Task: estimate the DFT-PBE result for the (0001) surface plane of BaIr₂ [P6/mmm].
Answer: work function φ 1.7 eV

Q: What does r2SCAN+rVV10 give for the (101) surface plane of NbRh [P4/mmm]?
A: The work function φ is 4.7 eV.

Q: What does DFT-r2SCAN give for the (001) surface plane of SiYb [Cmcm] (9.6 Å thick film)?
A: The work function φ is 3.5 eV.

Q: What does DFT-r2SCAN give for the (110) surface of bcc Fe [Im-3m] (5.9 Å film)?
A: The work function φ is 4.9 eV.
In the lab, the (110) surface of Fe (Im-3m) shows a work function of 5.12 eV ((110) face).

Q: What does DFT-r2SCAN give for the (0001) surface plane of Al₄CaPtSi₂ [P3̄m1]?
A: The work function φ is 2.2 eV.

Task: estimate the DFT-r2SCAN result for the (100) surface plane of BiSeTh [P4/nmm] (10.8 Å thick film).
Answer: work function φ 3.9 eV

Task: estimate the PBE+rVV10L result for the (010) surface plane of C54 Ge₂Ti (10.8 Å thick film).
Answer: work function φ 4.6 eV

Q: What does DFT-r2SCAN give for the (101̄0) surface plane of AlLa₃Mg₃Ni₂ [P6̄2m] (spin-paired calculation)?
A: The work function φ is 2.6 eV.

Task: estimate the PBE+D3(BJ) result for a 2D form of HfS₆TaZr [Cm] (number of layers: 2).
Answer: work function φ 5.3 eV

Task: estimate the DFT-r2SCAN result for the (112̄0) surface plane of CoRh [R3̄m] (9.1 Å thick film).
Answer: work function φ 4.4 eV

Q: What does DFT-PBE give for the (100) surface plane of orthorhombic IrSi (11.1 Å thick film)?
A: The work function φ is 4.9 eV.
In the lab, IrSi (Pnma) shows a work function of 5.08 eV (photoemission in UHV).

Task: estimate the DFT-r2SCAN result for the (110) surface plane of PPtSr [P2₁/c].
Answer: work function φ 2.7 eV

Q: What does DFT-PBEsol give for the (010) surface plane of Ba₂GeSi₃ [Imm2] (4.7 Å thick film)?
A: The work function φ is 2.3 eV.

Task: estimate the optB88-vdW result for the (112̄0) surface plane of HfN₂Zr [P6̄m2] (4.7 Å thick film).
Answer: work function φ 3.9 eV

Task: estimate the DFT-r2SCAN result for the (20-3) surface of Er3Pt2 [C2/m].
Answer: work function φ 3.0 eV

Q: What does optB88-vdW give for the (010) surface of Mo2C [Pbcn] (12.1 Å film)?
A: The work function φ is 4.4 eV.
In experiments on Mo2C (phase not stated), the work function is 4.74 eV.

Q: What does r2SCAN+rVV10 give for the (001) surface of Hf3Rh4Hg2 [I4/mmm]?
A: The work function φ is 3.7 eV.

Q: What does WC give for the (110) surface of rock-salt TiN [Fm-3m] (6.0 Å film)?
A: The work function φ is 3.1 eV.
Experiment gives TiN (Fm-3m) a work function of 3.74 eV.

Task: estimate the DFT-PBE result for the (112̄1) surface plane of AlB2-type B₂Ca.
Answer: work function φ 2.2 eV

Task: estimate the DFT-r2SCAN result for the (150) surface plane of AcGe₂Ni [Cmcm] (spin-paired calculation).
Answer: work function φ 3.5 eV

Task: estimate the DFT-r2SCAN result for the (001) surface plane of AlSbZr [P4/nmm].
Answer: work function φ 4.2 eV

Task: estimate the DFT-PBEsol result for the (001) surface plane of β-Ag₂Te (3.8 Å thick film) (remark: doubtful).
Answer: work function φ 3.8 eV

Q: What does DFT-PBE give for the (001) surface of Fe2Co3 [I4/mmm] (7.1 Å film)?
A: The work function φ is 4.0 eV.

Q: What does PBE+D3(BJ) give for a 2D form of SSeTa [R3m] (number of layers: 4) (remark: doubtful)?
A: The work function φ is 5.8 eV.

Q: What does r2SCAN+rVV10 give for the (110) surface plane of Au₂Hf [I4/mmm]?
A: The work function φ is 4.6 eV.

Q: What does DFT (LDA) give for a sheet of GeSc2Se2Te2 (two layers, turned 180°, Se over Se) (remark: doubtful)?
A: The work function φ is 5.3 eV.

Task: estimate the DFT-PBE result for the (110) surface plane of CoFe₂Ni [P4/mmm] (8.2 Å thick film).
Answer: work function φ 4.7 eV

Task: estimate the DFT-r2SCAN result for a (010) thin film of GeSiTh₂ (~12 Å thick, indexed on the ordered crystal's axes, outermost Th replaced by Lu).
Answer: work function φ 3.7 eV

Q: What does DFT-r2SCAN give for the (101̄0) surface plane of LiSbTe₂ [P3̄m1] (3.7 Å thick film)?
A: The work function φ is 5.2 eV.

Task: estimate the DFT-HSE06 result for a 2D form of Ga₂SeTe₂ (lattice parameters set to Sb₂SeTe₂ values) (remark: doubtful: this k-mesh is coarse for a metal).
Answer: work function φ 6.2 eV

Q: What does revPBE give for the (100) surface plane of MoSi₄W [C2/m] (11.7 Å thick film)?
A: The work function φ is 4.3 eV.

Q: What does DFT-r2SCAN give for the (112) surface plane of AuBaSi [Immm]?
A: The work function φ is 2.9 eV.